[experimental] AlAs (zincblende, F-43m, Z = 4, 298 K): unit cell volume = 181.4 Å³
[experimental] BaNdFe2O5 (P4/mmm, Z = 1, diffraction): unit cell volume = 119.8 Å³
[experimental] Sn (white, tetragonal, I41/amd, 4 atoms per cell): unit cell volume = 107.4 Å³
[experimental] GeP2H18C6F4 (P21/c, Z = 2, 100 K, diffraction): unit cell volume = 598.3 Å³